Calculated properties

Within r2SCAN+U, tetragonal MgCdMnCl6 (magnesium cadmium manganese chloride) (space group P42nm) is found to have an atomic volume of 23 Å^3/atom. trigonal Cs2YScS4 (cesium yttrium scandium sulfide) (space group P-3m1) was studied in r2SCAN, where its atomic volume equals 28 Å^3/atom. Within r2SCAN+rVV10, orthorhombic SbAs (space group Pbam) is found to have an atomic volume of 27 Å^3/atom. In experiments on SbAs (R-3m), the volume is 25.35 Å³/atom (diffraction). Within r2SCAN+rVV10, monoclinic K2CeTbTe4 (potassium cerium terbium telluride) (space group P2/m) is found to have an atomic volume of 36 Å^3/atom. rhombohedral Zn6S5Se (space group R3m) was studied in PBEsol, where its atomic volume equals 20 Å^3/atom. Within r2SCAN, tetragonal Ti2Fe2Ru2GaAl (space group P-4m2) is found to have an atomic volume of 13 Å^3/atom. Within LDA, hexagonal HfNbC2 (hafnium niobium carbide) (space group P-6m2) is found to have an atomic volume of 13 Å^3/atom. Within PBEsol, orthorhombic La2Pd2Ga4SiGe (space group Pmm2) (superlattice, 1/1 stacking) is found to have an atomic volume of 19 Å^3/atom. Within r2SCAN, orthorhombic Cu-Au compound Cu5Au (space group Cmmm) is found to have an atomic volume of 13 Å^3/atom. Mg2AgIn (space group P4/mmm) was studied in r2SCAN, where its atomic volume equals 20 Å^3/atom. Within r2SCAN+rVV10, rhombohedral PbZr4S8 (lead zirconium sulfide) (space group R-3m) is found to have an atomic volume of 25 Å^3/atom. tetragonal KCu2Se2 (potassium copper selenide) (space group I4/mmm) was studied in r2SCAN, where its atomic volume equals 21 Å^3/atom. In the lab, KCu2Se2 (Fmmm) shows a volume of 21.91 Å³/atom (diffraction). Within r2SCAN, V6FeNi (space group Pm-3) is found to have an atomic volume of 12 Å^3/atom. tetragonal Na2SrCaSb2 (sodium strontium calcium antimonide) (space group P-4m2) (superlattice, 3/3 stacking) was studied in r2SCAN, where its atomic volume equals 35 Å^3/atom. trigonal Fe3Al2Ge (iron aluminum germanide) (space group P-3m1) was studied in PBEsol, where its atomic volume equals 11 Å^3/atom. Within SevenNet-0 (machine-learned potential), tetragonal Ti-Fe-In compound Ti2FeIn (space group P4/mmm) is found to have an atomic volume of 16 Å^3/atom.